First-principles data

Eu(NH₃)(BH₄)₂ (Pnma) | r²SCAN | DOS effective mass md* of the conduction band 1.5 m₀ | Nc at 300 K 4.7e+19 cm⁻³ | ΔE to next CB (same spin) 0.15 eV | ΔE from CBM to opposite-spin CBM 0.47 eV | m*_DOS,h 35 m₀ | effective valence band density of states (300 K) 5.2e+21 cm⁻³
alpha-tellurium dioxide (P4₁2₁2), Cl at the O position (ClO), in the growth that favours it most | r²SCAN with HSE06 band edges | defect formation energy at the valence band maximum (q = +1) -0.64 eV | defect formation energy at the valence band maximum (q = 0) 2.62 eV | defect formation energy at the valence band maximum (q = -1) 5.46 eV
C₄₆H₅₄Si₂ (P1̄) | mBEEF (remark: doubtful) | electron band mass 4.97 m₀
La2Pd9Sb3 (Cmcm) | r²SCAN | D(EF) with spin-orbit interaction 0.45 per eV per atom
Cmcm ScGe(111) on P63/mmc GaSe(0001) | r²SCAN+rVV10 | shortest interatomic distance across the interface 2.89 Å | dipole potential step across the interface 0.17 eV
WMoPt₂ (P4/mmm) | PET-OMat-S (machine-learned potential) (remark: without LO-TO splitting) | maximum zone-center phonon frequency (no LO-TO splitting) 207 cm^-1
Ba₂CuAmO₆ (I4/mmm) | HSE | calculated Eg 1.9 eV
D8m pentavanadium trisilicide | r²SCAN | atomic volume 13 Å³/atom; vs measured: volume 13.21 Å³/atom (diffraction)